Q: What does r²SCAN+U give for triclinic Cu<sub>3</sub>ZnV<sub>4</sub>O<sub>14</sub> (copper zinc vanadium oxide) (P1, #1)?
A: The E<sub>hull</sub> is 1 meV atom⁻¹ and the calculated density is 3.87 g/cm³.

Q: What does B3LYP give for Ti2AlC MAX phase (P63/mmc)?
A: The Debye temperature T<sub>D</sub> is 728 K.
In the lab, it shows a Debye temperature of 741 K (polycrystal, from elastic constants, resonant ultrasound spectroscopy).

Q: What does DFT-HSE06 give for monoclinic AgTiTeO<sub>6</sub> (C2/c, #15)?
A: The electronic part of the relative permittivity (ε<sub>el</sub>) is 5.27, the refractive index is 2.30, the n<sub>max</sub> − n<sub>min</sub> is 0.191, the optical reflectivity at photon energies below E<sub>g</sub> is 0.155 and the clamped-ion polarisability is 15.7 Å³ per formula unit.

Task: estimate the DFT-r2SCAN result for rhombohedral Sc<sub>8</sub>CTe<sub>4</sub>Se<sub>3</sub> (R-3m, #166).
Answer: electric field gradient (EFG) V<sub>zz</sub> at carbon nuclei 0.02 ×10²¹ V/m², electric field gradient (EFG) V<sub>zz</sub> at selenium nuclei -4.15 ×10²¹ V/m² and asymmetry parameter η of the Se EFG tensor 0.99

Q: What does DFT-r2SCAN give for tetragonal BaCoAm<sub>2</sub>S<sub>5</sub> (barium cobalt americium sulfide) (I4/mcm, #140)?
A: The formation energy from the elements is -1.8 eV/atom.

Q: What does r²SCAN+rVV10 give for Cl$_{6}$KPuRb$_{2}$ (No. 14)?
A: The m*<sub>DOS</sub> (electrons) is 21 m0, the conduction-band effective DOS at 300 K is 2.5e+21 per cm³, the ΔE to next CB (same spin) is 0.00 eV, the energy distance to the bottom of the conduction band of opposite spin is 1.65 eV, the hole DOS mass m<sub>dh</sub> is 24 m0 and the effective density of states in the valence band at 300 K is 2.9e+21 per cm³.

Q: What does r²SCAN+rVV10 give for a film of orthorhombic GeS(001) on rhombohedral GeTe(11-20)?
A: The interface separation energy is 0.331 J/m2, the d<sub>min</sub> (film–substrate) is 2.64 Å and the interfacial dipole is 0.0735 eV.

Task: estimate the r²SCAN shifted to the HSE06 gap result for Na3InCr2Se6 (C2/m).
Answer: theoretical excess of the optical onset over the energy gap 0.32 eV, direct absorption onset at α = 10 μm⁻¹ 2.39 eV, absorption coefficient at 589 nm from direct transitions 0.59 per μm and ideal solar cell efficiency for a 0.5 μm thick absorber with direct absorption only 16.8 %

Q: What does DFT-r2SCAN give for Na2AgRuF8 (Cmmm)?
A: The V/N is 14 A^3/atom.

Task: estimate the r²SCAN+rVV10 result for Na2Ga3Sb3 (Pnma).
Answer: V/N 26 A^3/atom

Task: estimate the r²SCAN shifted to the HSE06 gap result for SrSe2O5 (P-1).
Answer: static refractive index n(0) 1.83, electronic part of the relative permittivity (ε<sub>el</sub>) 3.35, real refractive index (589 nm) 1.86, zero-frequency electronic birefringence Δn(0) 0.077, Δn at 589 nm 0.084 and V-number 33

Q: What does r²SCAN+U+rVV10, with HSE06's ε∞ give for Gd2W4O15 (P-1)?
A: The static ε<sub>r</sub> is 12.